First-principles data

r2SCAN+rVV10 run on C18H12Br2 (space group P21/c, monoclinic) finished: band gap pressure coefficient = -133 meV/GPa, theoretical derivative of the band gap with respect to ln V = 1.77 eV, theoretical hydrostatic deformation potential of the lowest direct gap (dE/d ln V) = 1.74 eV, bulk modulus under hydrostatic loading = 13.3 GPa
HSEsol run on GaVO4 (space group P2/c, monoclinic) finished: net magnetization = 0.00 μB/atom
hybrid DFT (HSE06) run on Cd2ZnSe3 (space group Imm2), (010) surface, 6.3 Å film finished: theoretical bandgap energy = 2.35 eV; vs measured: bulk Cd2ZnSe3 (alloy, P63mc): band gap = 1.99 eV (295 K, photoluminescence)
DFT (r2SCAN) run on La2RhPd3As4 (space group P-4m2, tetragonal) finished: minimum Pd–As interatomic distance = 2.49 angstrom, minimum Rh–As interatomic distance = 2.55 angstrom, minimum La–As interatomic distance = 3.32 angstrom
DFT (r2SCAN) run on VCo3Al2 (space group P4/mmm, tetragonal) finished: minimum V–Co interatomic distance = 2.45 angstrom, minimum Co–Al interatomic distance = 2.46 angstrom
r2SCAN0 run on Ag2Nb(S2)(P2S6) (space group Pnma), on the r2SCAN structure finished: theoretical bandgap energy = 3.54 eV
r2SCAN+rVV10 with HSE06 band edges run on monoclinic Ga2O3(100)/Te(10-10) heterointerface finished: VBO (Ga2O3 relative to Te) = -3.53 eV, CBO (Ga2O3 relative to Te) = 0.225 eV
r2SCAN+rVV10 run on WC-type ZrTe finished: energy width of the hyperbolic regime = 0.00 eV, C* (CIE L*C*h) = 2, L* value = 71.5, a* = -1, CIELAB b* = 2, flat-surface solar absorptance = 53 %
DFT (r2SCAN) run on CaF2 (space group Fm-3m), +3.38% shear strain between [001] and [110] finished: mean distance to the closest neighbouring atom = 2.329 angstrom, min. F–1NN distance = 2.329 angstrom, longest F–neighbour distance in the first coordination sphere = 2.383 angstrom
BEEF-vdW run on HfMoSi (space group P-62m, hexagonal), on the lattice of TaMoSi finished: theoretical bandgap energy = 0.00 eV
r2SCAN+U run on LiMnTiO4 (space group C2/c, monoclinic) finished: density of states effective mass for electrons = 5.7 mₑ, conduction-band effective DOS at room temperature = 3.4e+20 cm⁻³, E(next same-spin CB) − E(lowest CB) = 0.32 eV, effective hole mass = 3.8 mₑ, hole density-of-states effective mass = 7.9 mₑ, hole effective density of states (Nv) at room temperature = 5.5e+20 cm⁻³
DFT (r2SCAN) run on TaPdGe (space group Pnma, orthorhombic) finished: reflectance at 450 nm = 49 %, reflectance at 550 nm = 48 %, reflectance at 633 nm = 51 %, reflectance at 650 nm = 50 %
DFT (r2SCAN) run on ScPtAl2 (space group Cmcm, orthorhombic) finished: Sc 3d contribution to N(EF) in states per eV per Sc atom = 0.68, Pt 5d contribution to N(EF) in states per eV per Pt atom = 0.13, Al 3p contribution to N(EF) in states per eV per Al atom = 0.25
hybrid DFT (HSE06) run on (10-10)-oriented LaF3 surface (space group P63cm, hexagonal), F-terminated, with LaF, F and LaF3 beneath, from the bulk band edges finished: surface IP = 9.18 eV; vs measured: LaF3 (P-3c1): surface ionisation energy = 11.7 eV (film, ultraviolet photoemission threshold)
hybrid DFT (HSE06) run on GaxSc1−xTaO4 (x = 0.35) (space group P2/c, monoclinic), random alloy finished: theoretical bandgap energy = 5.41 eV
r2SCAN + SOC run on gamma-Li2BeSiO4, holes finished: S at carrier concentration 1e+18 cm⁻³ and T = 900 K = 832 μV K⁻¹, S at carrier concentration 1e+19 cm⁻³ and T = 900 K = 634 μV K⁻¹, S at carrier concentration 1e+20 cm⁻³ and T = 900 K = 437 μV K⁻¹, S at carrier concentration 1e+21 cm⁻³ and T = 900 K = 247 μV K⁻¹